## cubic NdCoSi (space group P213)
r2SCAN+rVV10 results
bulk modulus: 112 GPa

## Zr3Ti2Ga3 (space group P63/mcm)
r²SCAN results
bulk modulus: 118 GPa

## tetragonal Sr2LaIr8Ge6Si2Bi (space group P4/mmm)
r²SCAN results
bulk modulus: 127 GPa

## BaAg2GaS4 (space group I-42m)
MACE-MPA-0 (machine-learned potential) results
bulk modulus: 48 GPa

## pyrochlore Y2Ge2O7 (space group Fd-3m)
r²SCAN results
bulk modulus: 216 GPa

## tetragonal BaWO4 (barium tungstate) (space group I41/amd)
r²SCAN results
bulk modulus: 57 GPa
lab value: BaWO4 (scheelite, I41/a): bulk modulus 52 GPa (300 K, powder x-ray diffraction under pressure)

## tetragonal MoPd7 (space group I4/mmm)
r²SCAN results
bulk modulus: 199 GPa

## triclinic La2CoO5 (space group P1)
r2SCAN+U results
bulk modulus: 92 GPa

## D022-scandium trialuminide
r²SCAN results
bulk modulus: 90 GPa
lab value: ScAl3 (L12 ordered cubic, Pm-3m): bulk modulus 91.5 GPa (298 K)

## monoclinic copper(II) fluoride
r²SCAN results
bulk modulus: 84 GPa

## rhombohedral BaLa2Ir (space group R-3m)
PBEsol results
bulk modulus: 22 GPa

## triclinic C14H14ClN (space group P-1)
r2SCAN+rVV10 results
bulk modulus: 12 GPa

## tetragonal Y2Sc2O (space group P4/mmm)
r²SCAN results
bulk modulus: 69 GPa

## NiNb2O4(SeO3)2 (space group P-1)
r2SCAN+U results
bulk modulus: 66 GPa

## TlFeOF2 (space group P4/mmm)
r2SCAN+U results
bulk modulus: 105 GPa

## monoclinic Ag2PO3F (silver monofluorophosphate) (space group C2/c)
r²SCAN results
bulk modulus: 56 GPa

## trigonal TaWS3Se (space group P3m1)
rVV10 results
bulk modulus: 56 GPa

## orthorhombic V2WCr (space group Immm)
r²SCAN results
bulk modulus: 245 GPa

## rhombohedral ordered Cd0.5Zn0.5Se (space group R3m)
r2SCAN+rVV10 results
bulk modulus: 59 GPa

## orthorhombic CaLa2Ni2 (space group Cmmm)
r²SCAN results
bulk modulus: 37 GPa

## monoclinic ordered In0.75Al0.25P0.5Sb0.5 (space group Pm)
SevenNet-l3i5 (machine-learned potential) results
bulk modulus: 47 GPa

## monoclinic ordered SnTe0.5S0.5 (space group P21/m)
r²SCAN results
bulk modulus: 25 GPa

## monoclinic C4H12N2O10P2V2 (space group P21/c)
r2SCAN+U+rVV10 results
bulk modulus: 49 GPa

## tetragonal FeCuSn (space group P4/nmm)
r²SCAN results
bulk modulus: 111 GPa

## hexagonal LuTc2 (space group P63/mmc)
r²SCAN results
bulk modulus: 190 GPa

## scheelite YLF
r2SCAN0 results
bulk modulus: 90 GPa
lab value: bulk modulus 81 GPa

## orthorhombic lanthanum titanium trioxide (space group Pnma)
r²SCAN results
bulk modulus: 170 GPa

## tetragonal MgIr2Si2 (space group P4/nmm)
r²SCAN results
bulk modulus: 182 GPa

## rhombohedral NiRh2Sn4 (space group R-3m)
r²SCAN results
bulk modulus: 122 GPa

## AuSn2P (space group R-3m)
r²SCAN results
bulk modulus: 78 GPa

## BeThSiO5 (space group P21/c)
r²SCAN results
bulk modulus: 165 GPa

## tetragonal TiCrRu6 (space group P4/mmm)
PBEsol results
bulk modulus: 290 GPa